- uranium osmium boride (UOs$_4$B$_4$) (space group I4$_1$/acd, no. 142): r2SCAN largest on-site spin moment (sphere-integrated) 1.68 Bohr magnetons, avg. spin splitting (VBM − 1 eV to VBM) 0.037 eV, average spin splitting in the lowest 1 eV of unoccupied states 0.030 eV, max. current spin polarization P$_{max}$ 9 %, energy change from the most favourable altermagnetic order to the most favourable competing order 4.9 meV per magnetic atom
- lanthanum chromium nitride (La$_3$Cr$_2$N$_6$) (space group I4/mmm, no. 139): r2SCAN largest on-site spin moment (sphere-integrated) 1.23 Bohr magnetons
- V6MoCr3 (space group P21/m): r2SCAN largest on-site spin moment (sphere-integrated) 1.53 Bohr magnetons
- CoH$_6$O$_6$Sr$_2$ (space group P2$_1$/c, no. 14): r2SCAN+U largest on-site spin moment (sphere-integrated) 2.60 Bohr magnetons, avg. spin splitting (VBM − 1 eV to VBM) 0.015 eV, average spin splitting in the lowest 1 eV of unoccupied states 0.018 eV, energy change from the most favourable altermagnetic order to the most favourable competing order 0.2 meV per magnetic atom
- barium strontium manganese selenide (BaSr$_2$MnSe$_4$) (space group Cmcm, no. 63): r2SCAN+rVV10 largest on-site spin moment (sphere-integrated) 4.18 Bohr magnetons
- europium silver scandium sulfide (EuAgScS$_3$) (space group C2/m, no. 12): r2SCAN largest on-site spin moment (sphere-integrated) 6.77 Bohr magnetons
- V$_2$RhPt$_3$ intermetallic (space group Pmm2, no. 25): r2SCAN largest on-site spin moment (sphere-integrated) 1.07 Bohr magnetons
- Mg$_2$Co$_2$Al intermetallic (space group Immm, no. 71): r2SCAN largest on-site spin moment (sphere-integrated) 1.33 Bohr magnetons
- gallium protactinium vanadium oxide (GaPaV$_2$O$_8$) (space group Cmmm, no. 65): r2SCAN largest on-site spin moment (sphere-integrated) 0.74 Bohr magnetons
- BaGe$_2$MnS$_6$ (space group C2/c, no. 15): r2SCAN largest on-site spin moment (sphere-integrated) 4.34 Bohr magnetons
- barium manganese iron fluoride (BaMnFeF$_7$) (space group Cc, no. 9): r2SCAN+U largest on-site spin moment (sphere-integrated) 4.20 Bohr magnetons, energy change from the most favourable altermagnetic order to the most favourable competing order -2.0 meV per magnetic atom
- scandium manganese silicide (Sc$_2$Mn$_3$Si) (space group C2, no. 5): r2SCAN largest on-site spin moment (sphere-integrated) 3.38 Bohr magnetons
- zinc manganese oxide (Zn$_2$Mn$_9$O$_{13}$) (space group P-1, no. 2): r2SCAN+U largest on-site spin moment (sphere-integrated) 4.04 Bohr magnetons
- Ca2CoSi2O7 (space group P-421m): r2SCAN+U largest on-site spin moment (sphere-integrated) 2.50 Bohr magnetons, avg. spin splitting (VBM − 1 eV to VBM) 0.000 eV, average spin splitting in the lowest 1 eV of unoccupied states 0.00 eV, energy change from the most favourable altermagnetic order to the most favourable competing order 0.0 meV per magnetic atom [experiment: ordered moment = 3.1 μB (melilite (averaged tetragonal structure), single crystal, for Co, 2 K, single-crystal neutron diffraction)]
- Fe$_2$MgO$_6$S$_2$Sr$_4$ (space group P-4m2, no. 115): r2SCAN largest on-site spin moment (sphere-integrated) 3.61 Bohr magnetons, energy change from the most favourable altermagnetic order to the most favourable competing order -257 meV per magnetic atom
- KIrF6 (space group R-3): r2SCAN largest on-site spin moment (sphere-integrated) 0.90 Bohr magnetons